Computed values

DFT-r2SCAN predicts that Ca<sub>2</sub>Mn<sub>2</sub>Ge<sub>2</sub>N in C2/m, no. 12 has an energy above hull of 0.0 meV/atom, a cohesive energy of 4.04 eV/atom, a states at Fermi level of 0.24 per eV per atom, an unenhanced Sommerfeld coefficient of 3.99 mJ/(mol K²) and a density of 4.67 g/cm³. DFT-r2SCAN predicts that hexagonal Laves phase HfFe<sub>2</sub> has an energy above hull of 12 meV/atom, a cohesive energy of 5.47 eV/atom, a states at Fermi level of 0.52 per eV per atom, an unenhanced Sommerfeld coefficient of 3.69 mJ/(mol K²), a density of 11.06 g/cm³ and a formation energy with spin-orbit coupling of -0.248 eV/atom. PBEsol+DMFT predicts that HfTiSn<sub>4</sub> in I422, no. 97 has an electronic heat capacity coefficient γ of 9.486 mJ/(mol K²). PBEsol+DMFT gives Zr<sub>2</sub>Ni<sub>2</sub>Sn in Cmmm, no. 65 an electronic heat capacity coefficient γ of 7.700 mJ/(mol K²). PBEsol+DMFT gives Ti<sub>6</sub>IrCo in I4/mmm, no. 139 an electronic heat capacity coefficient γ of 38.424 mJ/(mol K²). DFT-r2SCAN predicts that Ba2AgZn in Amm2 has an energy above hull of 20 meV/atom, a cohesive energy of 2.31 eV/atom, a states at Fermi level of 0.82 per eV per atom, an unenhanced Sommerfeld coefficient of 7.76 mJ/(mol K²) and a density of 5.16 g/cm³. PBEsol+DMFT predicts that MgCrMn2B4 in Pmmm has an electronic heat capacity coefficient γ of 14.120 mJ/(mol K²). DFT-r2SCAN predicts that Zr<sub>4</sub>NbAl<sub>3</sub> in P4/mmm, no. 123 has an energy above hull of 84 meV/atom, a cohesive energy of 5.36 eV/atom, a states at Fermi level of 0.39 per eV per atom, an unenhanced Sommerfeld coefficient of 7.44 mJ/(mol K²) and a density of 5.72 g/cm³. PET-OMAD-S (machine-learned potential) predicts that half-Heusler LiMgBi has a lowest optical phonon at the zone centre (negative if imaginary) of 197.4 cm⁻¹, a mean linear thermal expansion coefficient at 300 K of 15.61 10⁻⁶/K, a mean Grüneisen parameter at 300 K of 0.986, a heat capacity at constant pressure at 300 K of 70.89 J/(mol K) and an entropy at 298.15 K of 107.34 J/(mol K). DFT-r2SCAN gives ScNb<sub>2</sub>Fe<sub>9</sub> in R-3m, no. 166 an energy above hull of 35 meV/atom, a cohesive energy of 4.94 eV/atom, a states at Fermi level of 0.56 per eV per atom, an unenhanced Sommerfeld coefficient of 15.8 mJ/(mol K²) and a density of 7.46 g/cm³. DFT-r2SCAN gives La<sub>2</sub>Pt<sub>6</sub>SnB in R-3m, no. 166 an energy above hull of 61 meV/atom, a cohesive energy of 6.06 eV/atom, a states at Fermi level of 0.48 per eV per atom, an unenhanced Sommerfeld coefficient of 11.3 mJ/(mol K²), a density of 13.49 g/cm³ and a formation energy with spin-orbit coupling of -0.877 eV/atom. DFT-r2SCAN predicts that LaCuGa<sub>3</sub> in I4mm, no. 107 has an energy above hull of 0.0 meV/atom, a cohesive energy of 3.88 eV/atom, a states at Fermi level of 0.31 per eV per atom, an unenhanced Sommerfeld coefficient of 3.60 mJ/(mol K²) and a density of 7.17 g/cm³. Measurements on it find a Sommerfeld coefficient of 4.2 mJ/(mol K²) (from 2 to 7 K, from the heat capacity, on a polycrystal). r2SCAN+U predicts that TlCu<sub>2</sub>ZrF<sub>8</sub> in C2/m, no. 12 has an energy above hull of 127 meV/atom, a states at Fermi level of 0.39 per eV per atom, an unenhanced Sommerfeld coefficient of 11.0 mJ/(mol K²), a density of 4.92 g/cm³ and a formation energy with spin-orbit coupling of -2.608 eV/atom. DFT-r2SCAN gives YPt<sub>2</sub>GaAl in I-4m2, no. 119 an energy above hull of 60 meV/atom, a cohesive energy of 5.49 eV/atom, a states at Fermi level of 0.51 per eV per atom, an unenhanced Sommerfeld coefficient of 6.00 mJ/(mol K²), a density of 10.34 g/cm³ and a formation energy with spin-orbit coupling of -1.091 eV/atom. DFT-r2SCAN predicts that Mn<sub>5</sub>As in C2/m, no. 12 has an energy above hull of 81 meV/atom, a cohesive energy of 3.27 eV/atom, a states at Fermi level of 0.59 per eV per atom, an unenhanced Sommerfeld coefficient of 8.40 mJ/(mol K²) and a density of 6.78 g/cm³. r2SCAN+rVV10 gives Ge<sub>2</sub>Te<sub>2</sub>S in Cmc2<sub>1</sub>, no. 36 an energy above hull of 102 meV/atom, a cohesive energy of 3.30 eV/atom, a states at Fermi level of 0.38 per eV per atom, an unenhanced Sommerfeld coefficient of 4.50 mJ/(mol K²), a density of 5.61 g/cm³ and a formation energy with spin-orbit coupling of -0.058 eV/atom. PBEsol+DMFT predicts that VNbWC<sub>3</sub> in I4mm, no. 107 (uniaxial strain ∥ [100]: +0.5%) has an electronic heat capacity coefficient γ of 7.860 mJ/(mol K²). DFT-r2SCAN predicts that CuBSe<sub>2</sub> in Pna2<sub>1</sub>, no. 33 has an isochoric heat capacity (50 K) of 20.8 J/(mol K), an isochoric heat capacity (100 K) of 48.4 J/(mol K), an isochoric heat capacity (200 K) of 74.0 J/(mol K), an isochoric heat capacity (298 K) of 84.8 J/(mol K), an isochoric heat capacity (600 K) of 95.2 J/(mol K) and an isochoric heat capacity (1000 K) of 98.0 J/(mol K). PBEsol+DMFT gives B2 RuAl in Pm-3m an electronic heat capacity coefficient γ of 4.562 mJ/(mol K²). r2SCAN+U predicts that FeSbO4 in Cmmm has a vibrational entropy (50 K) of 3.6 J/(mol K), a vibrational entropy (100 K) of 19.2 J/(mol K), a vibrational entropy (200 K) of 60.6 J/(mol K), a vibrational entropy (298 K) of 99.0 J/(mol K), a vibrational entropy (600 K) of 187.2 J/(mol K) and a vibrational entropy (1000 K) of 259.2 J/(mol K). r2SCAN+rVV10 gives a-TiO<sub>2</sub>–ZrO<sub>2</sub> (88 mol% TiO<sub>2</sub>, 12 mol% ZrO<sub>2</sub>) (remark: a learned potential made the glass) a vibrational entropy at 300 K of 2.06 k_B per atom and a zero-point energy of 74.1 meV/atom. DFT-r2SCAN gives Ba<sub>6</sub>Pd<sub>3</sub>O in Cmc2<sub>1</sub>, no. 36 an energy above hull of 58 meV/atom, a cohesive energy of 3.62 eV/atom, a states at Fermi level of 0.67 per eV per atom, an unenhanced Sommerfeld coefficient of 15.9 mJ/(mol K²) and a density of 5.19 g/cm³. r2SCAN+rVV10 predicts that La3GeN in P4/mbm has an energy above hull of 25 meV/atom, a cohesive energy of 5.39 eV/atom, a states at Fermi level of 0.60 per eV per atom, an unenhanced Sommerfeld coefficient of 7.00 mJ/(mol K²) and a density of 6.66 g/cm³. DFT-r2SCAN predicts that iron mercury thiocyanate (HgFe(SCN)4) in I-4, no. 82 has an isochoric heat capacity (50 K) of 91 J/(mol K), an isochoric heat capacity (100 K) of 157 J/(mol K), an isochoric heat capacity (200 K) of 225 J/(mol K), an isochoric heat capacity (298 K) of 260 J/(mol K), an isochoric heat capacity (600 K) of 302 J/(mol K) and an isochoric heat capacity (1000 K) of 325 J/(mol K).